rock salt LiCl (Fm-3m), at 5 GPa
functional: PET-OMAD-S (machine-learned potential)
Voigt–Reuss–Hill shear modulus: 32.88 GPa
polycrystalline Young's modulus (Hill): 82.80 GPa
second-order elastic constant C$_{11}$: 107.7 GPa
second-order elastic constant C$_{12}$: 32.10 GPa
second-order elastic constant C$_{44}$: 29.97 GPa
ν$_{VRH}$: 0.259
experimental value: LiCl (B1, Fm-3m) at ambient pressure: C11 = 49.27 GPa (single crystal, 298 K, adiabatic); LiCl (Fm-3m) at ambient pressure: C12 = 23.1 GPa (single crystal, 300 K), C44 = 24.9 GPa (300 K), Poisson's ratio = 0.245 (298 K); LiCl (NaCl structure, Fm-3m) at ambient pressure: shear modulus = 19.23 GPa (polycrystal, 298 K, Voigt-Reuss-Hill average of single-crystal constants, from single-crystal elastic constants), Young's modulus = 47.97 GPa (polycrystal, 298 K, Voigt-Reuss-Hill average of single-crystal constants, from single-crystal elastic constants)

zinc-blende GaAs (F-43m), +2.4% uniaxial strain along [110]
functional: DFT (PBEsol)
B$_0$: 66 GPa
experimental value: unstrained GaAs (cubic, F-43m): bulk modulus = 75 GPa